First-principles data

Crystal	Symmetry	System	Functional	Remark	Result	observed
Al₂Pt₃Sr	No. 191	-	HSE06 + SOC	-	intrinsic a-axis thermopower at room temperature 3 μV/K; intrinsic a-axis thermopower at 600 K 1 μV/K; intrinsic a-axis thermopower at 900 K -1 μV/K; undoped thermopower at room temperature with ∇T along c 1 μV/K; undoped thermopower at 600 K with ∇T along c 0 μV/K; undoped thermopower at 900 K with ∇T along c -3 μV/K	-
L10 RhTi	-	-	HSE06+D3	-	cell volume per atom 13.9 Å³ per atom	volume = 14.60 Å³/atom (diffraction)
BiHf₂InPt₂	No. 122	-	r²SCAN	-	electronic band gap at the r2SCAN level without SOC 0.90 eV	-
AsCaSbSrZn	No. 36	-	r2SCAN+rVV10	-	energy above the hull (EAH) 0.0 meV per atom; E_coh 3.45 eV atom⁻¹; crystal density 4.83 g/cc; SOC-corrected formation energy -1.106 eV atom⁻¹	-
Ba₃Lu₂O₆(101) slab	No. 139	4.2 Å slab	r2SCAN+rVV10	-	computed band gap Eg 2.90 eV	-
MgO₆Ta₂	No. 162	-	NEVPT2	-	Ni²⁺ ³T_2 absorption band energy 0.65 eV; Ni²⁺ ³A_2 → ³T_1(F) transition energy 1.13 eV; Ni(II) ³T1(P) d–d band energy 2.88 eV	-
BaSrY2Se6	Cm	-	r²SCAN	-	formation enthalpy -1.97 eV atom⁻¹	-
LaPdZn₆	No. 123	-	r²SCAN	-	ρλ along the worst axis 18.7 ×10⁻¹⁶ Ω m²	-
C₇H₁₂N₂O₃	No. 2	-	r2SCAN+rVV10	-	modulus of rigidity (G) 3.9 GPa; tensile modulus 10.7 GPa; negative ratio of transverse to axial strain 0.38; crystal density 1.44 g/cc; inverse volume compressibility 14.0 GPa; A^U 3.2	-
Ca₂O₈Se₃	No. 2	CB electrons	r2SCAN + SOC	-	S (900 K, doping 1e+18 cm⁻³) -730 μV/K; S (900 K, doping 1e+19 cm⁻³) -532 μV/K; S (900 K, doping 1e+20 cm⁻³) -332 μV/K; S (900 K, doping 1e+21 cm⁻³) -125 μV/K	-
CIr	No. 194	lattice parameters set to IrB values	HSE06	-	density of states N(E) averaged over approximately EF ± 0.2 eV 0.613 states/eV per atom	-
LaCu8Zn4	I4/mmm	-	r²SCAN	-	modulus of the zinc nuclear quadrupole coupling e²Qq/h 4.35 MHz; highest Zn NQR frequency 1.27 MHz	-
C₂H₁₈CdN₂O₁₂S₂	No. 2	-	HSE06+D3	-	unit-cell parameter a 6.870 Å; unit-cell edge length b 7.208 Å; lattice constant c 7.349 Å; crystal density 2.229 g/cc; mean nearest-neighbour (NN) spacing 1.176 Å; minimum first-shell coordination distance d_min of O 0.978 Å	a = 6.911, b = 7.306, c = 7.363 Å (single crystal, 293 K, single-crystal X-ray diffraction, on the paper's own axes)
Co₃H₄Mn	No. 221	-	r²SCAN	-	real permittivity ε′ at 633 nm 5.8; imaginary permittivity ε″ at 633 nm 36	-
Mo (110)/TaN-ended ε-TaN-structured TaN (0001)	-	-	r2SCAN+rVV10	-	interface separation energy 3.88 J/m²; work of adhesion (capped at twice the metal surface energy) 3.88 J/m²; contact angle θ 81 deg; interfacial distance 1.91 Å	-
GaLa₂Rh₄Sb₃	No. 115	-	r²SCAN	-	antimony 5p occupation number per atom 3.3; antimony 5p band centre (filled states only, Fermi level at zero) -3.81 eV	-
GaLa₂MnO₆	No. 14	at T = 300 K	r2SCAN+U	-	frequency at 50% cumulative lattice thermal conductivity 53 cm-1; frequency at 90% cumulative lattice thermal conductivity 238 cm-1	-
Co₃FeTi₂	No. 166	-	r²SCAN	-	perceptual lightness L* 81; a* coordinate in CIELAB color space 5; b* value 1; C* (CIELAB color) 5	-
BaH₂Pt	No. 166	-	r²SCAN	-	electron band mass 0.40 m_0	-
CoPtW	No. 44	-	r²SCAN	-	Vzz(W) -5.68 ×10²¹ V/m²; Vzz(Co) -6.59 ×10²¹ V/m²; EFG asymmetry parameter η at the Co site 0.06; modulus of the cobalt nuclear quadrupole coupling e²Qq/h 67.0 MHz; highest Co NQR frequency 14.3 MHz	-
I-42d AgInS2(103) on I-42d AgInSe2(103), fit 3	-	-	r2SCAN+rVV10 with dielectric-dependent hybrid r2SCAN band edges	not checked against measurements	valence band lineup (AgInS₂ measured from AgInSe₂) -0.39 eV; conduction band lineup (AgInS₂ measured from AgInSe₂) 0.33 eV	-
As₂GeZr₃	No. 71	-	r²SCAN	-	interband imaginary permittivity ε″ at 0.5 eV 16; interband imaginary permittivity ε″ at 0.75 eV 11; interband imaginary permittivity ε″ at 1 eV 9.5; interband imaginary permittivity ε″ at 1.25 eV 10; interband imaginary permittivity ε″ at 1.5 eV 11; interband imaginary permittivity ε″ at 2 eV 13	-
Cu₄Ge₄Sc₃(121) slab	No. 71	outermost layer Cu, subsurface Ge	r²SCAN	-	vertical relaxation of surface copper (negative towards the centre of the slab) -0.23 Å	-
phenakite-type BeF₄Li₂	-	-	r²SCAN	-	electronic dielectric constant 1.77; lattice contribution to the permittivity ε_latt 2.21; optical index n 1.33; optical anisotropy Δn 0.005; electronic zero-frequency reflectivity R(0) 0.020; αe 3.65 Å³ per formula unit	refractive index = 1.3 (rhombohedral), size of the birefringence = 0.006 (rhombohedral)